r2SCAN meta-GGA gives Li7MgN3 (lithium magnesium nitride) (space group R-3m) a magnetic moment of 0.0 μ_B/atom.
PBE+D3(BJ) gives a sheet of CaCdCl4 (space group C2/m) (1 layer) an energy of cleavage of 0.2 J/m^2.
r2SCAN+U gives CoMn2F6 (space group C2/c) an E_form of -2.7 eV/atom.
revPBE predicts that Ag2CuIn intermetallic (space group P-6m2) has a DOS near E_F (about ±0.2 eV) of 0.270 states/eV per atom and an average band velocity magnitude at E_F of 10.55 10⁵ m/s.
r2SCAN meta-GGA predicts that Cu2Sc3F15 (copper scandium fluoride) (space group P2/m) has a maximum local magnetic moment of 1.19 μ_B, a μ_0M_s of 0.00 T and a lowest energy among non-FM spin configurations, referenced to FM of -170 meV per magnetic atom.
r2SCAN meta-GGA gives NbMo3 intermetallic (space group P4/mmm) a bulk resistivity at room temperature of 5 micro-ohm cm.
VASP (PBE+U) gives the Hg impurity in 1000-nm-thick Ga21In15N36 with a doping concentration of 3 × 10¹⁶ cm⁻³ a voltage under open-circuit conditions of 1.46 V.
r2SCAN+U predicts that Ni2V4O13 (nickel vanadium oxide) (space group P-1) has an E_form of -1.9 eV/atom.
r2SCAN+rVV10 predicts that AlPO3 (space group R-3) has a calculated bandgap energy of 4.0 eV.
As measured, Ga2GeO5 (Pnnm) has a density of 4.98 g/cm³. r2SCAN meta-GGA gives Ga2GeO5 (space group C2/m) a ρ of 6.20 g cm⁻³, an energy above the lowest-energy combination of other phases of 41 meV atom⁻¹ and a cohesive energy of 4.92 eV/atom.
Experiment gives Na2HgO2 (I4/mmm) at ambient pressure a volume of 15.58 Å³/atom (diffraction). rev-vdW-DF2 gives Na2HgO2 (space group I4/mmm) (at 7.5 GPa) a V/N of 14 Å3/atom.
Experimentally, KPO3 (monoclinic, P21/c) has a formation enthalpy of -1246 kJ/mol, or -2.583 eV/atom. r2SCAN meta-GGA gives KPO3 (space group Pbcm) an E_form of -2.4 eV/atom.
phonons alone in PBEsol, at 300 K gives Ti2AsN (space group P63/mmc) an electron λ_mfp(300 K) of 9.5 nm.
r2SCAN+rVV10 gives NiHfS2 (space group P63mc) an E_form of -1.3 eV/atom.
In experiments on Cr2O3 (R-3c), the volume is 9.65 Å³/atom (diffraction). r2SCAN+U predicts that Cr2O3 (space group P6322) has a V/N of 10 Å3/atom.
HSE06 hybrid DFT gives B2NAs (space group P-4m2) a calculated bandgap energy of 0.8 eV.